Simulation summary

Formula & Space group & System & Functional & Remark & Result & experiment \\
\hline
K$_{2}$Se$_{5}$ & No. 63 & compare: mixture & PBEsol against the same mixture & - & PBEsol energy relative to the mixture of competing phases -25 meV atom⁻¹ & - \\
ZrTi$_{2}$B$_{6}$ & No. 166 & - & GGA-PBEsol & - & computed E$_{g}$ 0.0 eV & - \\
Ba$_{3}$PbSe$_{4}$ & No. 221 & - & GGA-PBEsol & - & volume 34 Å³ per atom & - \\
Na$_{3}$AlF$_{6}$ & No. 14 & - & r2SCAN+rVV10 & - & ρ$_{calc}$ 3.07 g cm⁻³; energy relative to competing phases -34 meV atom⁻¹; cohesion energy 4.68 eV atom⁻¹ & density = 2.9 g/cm³ (cryolite, monoclinic) \\
K$_{3}$BaMgAu & No. 129 & - & r²SCAN & - & magnetic moment 0.1 μB/atom & - \\
PtAl & No. 141 & - & PET-OMAD-S (machine-learned potential) & - & volume 14 Å³ per atom & - \\
In2AlAs3 & I-4m2 & on the lattice of In2AlP3 & GGA-PBEsol & - & mean nearest-neighbour (NN) spacing 2.460 Å; mean distance between the arsenic site and the 4 closest atoms 2.486 Å & - \\
CaPt$_{5}$ & No. 191 & - & r²SCAN & doubtful & bulk resistivity at room temperature 17 micro-ohm cm & - \\
2H-MoTe$_{2}$ & - & - & r2SCAN+D4 & - & ρ$_{calc}$ 7.51 g cm⁻³; energy relative to competing phases -80 meV atom⁻¹ & density = 7780 kg/m³ \\
Ge$_{3}$Si$_{13}$ & No. 8 & (001) plane strained biaxially by +1.6% & GFN1-xTB (tight binding) & - & volume 23 Å³ per atom & - \\
Pt3PdGeSi3 & Pm & - & GGA-PBEsol & - & K$_{0}$ 181 GPa & - \\
KBiS2 & R-3m & - & GGA-PBEsol & - & G$_{H}$ 24.55 GPa; Hill Young's modulus E$_{H}$ 61.56 GPa; elastic constant C$_{11}$ 80.73 GPa; elastic constant C$_{12}$ 22.46 GPa; elastic constant C$_{13}$ 26.42 GPa & - \\
Na$_{2}$Si$_{2}$O$_{5}$ & No. 9 & - & r2SCAN+rVV10 & - & volume 13 Å³ per atom & Na2Si2O5 (P21/c): volume = 13.64 Å³/atom (diffraction) \\
SrRh$_{4}$P$_{3}$ & No. 123 & - & r²SCAN & - & magnetic moment 0.0 μB/atom & - \\
NaBe$_{4}$P$_{3}$ & No. 166 & - & r2SCAN+rVV10 & - & frequency of the lowest-lying optical mode 117 1/cm; highest zone-centre vibrational frequency including the LO shift 688 1/cm; Na vibrational wavenumber (in phase with its own images) 172 1/cm & - \\
Sr2Mn3As2O2 & I4/mmm & - & r2SCAN+rVV10 & - & magnetic moment 0.0 μB/atom & - \\
Li$_{2}$RuSi$_{3}$ & No. 194 & - & r²SCAN & - & ρ$_{calc}$ 3.90 g cm⁻³; energy relative to competing phases 72 meV atom⁻¹; cohesion energy 4.25 eV atom⁻¹; electronic density of states at the Fermi level N(E$_{F}$) 0.51 per eV per atom & - \\
CdHgSe$_{2}$ & No. 156 & - & r²SCAN & - & enthalpy of formation -0.5 eV atom⁻¹ & - \\
Ga$_{4}$SbN$_{3}$ & No. 215 & - & rSCAN & doubtful: it includes the strain energy of another functional's geometry & excess enthalpy over a mechanical mixture of F-43m GaSb and F-43m GaN 562.7 meV atom⁻¹ & - \\
Ti2TaN3 & Immm & - & GGA-PBE & - & ρ$_{calc}$ 8.81 g cm⁻³; energy relative to competing phases 60 meV atom⁻¹; cohesion energy 7.22 eV atom⁻¹; electronic density of states at the Fermi level N(E$_{F}$) 0.45 per eV per atom & - \\
LaP & No. 194 & - & GGA-PBEsol & - & lowest zone-center optical phonon frequency (negative if imaginary) 44.00 1/cm & - \\
TaNbIr2 & P4/mmm & - & r²SCAN & - & computed E$_{g}$ 0.0 eV & - \\
NaRu$_{2}$P$_{2}$ & No. 139 & - & r2SCAN+rVV10 & - & ρ$_{calc}$ 6.24 g cm⁻³; cohesion energy 5.01 eV atom⁻¹; electronic density of states at the Fermi level N(E$_{F}$) 0.47 per eV per atom & - \\
Ir$_{2}$N & No. 225 & - & GGA-PBEsol & - & volume 12 Å³ per atom & - \\
LiGaS2 & P212121 & - & r²SCAN & - & enthalpy of formation -1.1 eV atom⁻¹ & - \\
LiMnF$_{4}$ & No. 14 & - & r2SCAN+rVV10 & - & computed minimum direct band gap 1.95 eV & - \\
LiCuHfS3 & Cmc21 & - & r²SCAN & - & DOS effective mass m$_{d}$* for holes 1.93 mₑ; energy separation to the next band at the valence band maximum 0.21 eV; smallest energy separation to the next band among states near the valence band maximum 0.08 eV; limited DOS effective mass of electrons 1.35 mₑ & - \\
GaB$_{2}$N$_{2}$P & No. 156 & - & PET-OMat-S (machine-learned potential) & - & lowest zone-center optical phonon frequency (negative if imaginary) 108.6 1/cm & - \\
Li$_{2}$Ca$_{2}$O$_{3}$ & No. 166 & - & DD-r2SCANH & - & difference between the lowest direct and fundamental band gaps (E$_{dir}$ − E$_{g}$) in DD-r2SCANH 0.56 eV & - \\
WMoTe$_{4}$ & No. 31 & 2D sheet, 2 ML & r²SCAN & doubtful: it includes the strain energy of another functional's geometry & cleavage energy E$_{cl}$ -0.1 J/m2 & - \\
CaAl2C2 & P-3m1 & - & GGA-PBEsol & - & average electron effective mass 0.38 mₑ & - \\
LiBiTe2 & R-3m & temperature: 300, doping: 19 & scattering in proportion to the density of states in r2SCAN & - & Seebeck coefficient at 300 K and an electron concentration of 10¹⁹ cm⁻³ (scattering rate proportional to the DOS) -167 μV/K; S (p = 10¹⁹ cm⁻³, T = 300 K, 1/τ ∝ DOS) 326 μV/K & - \\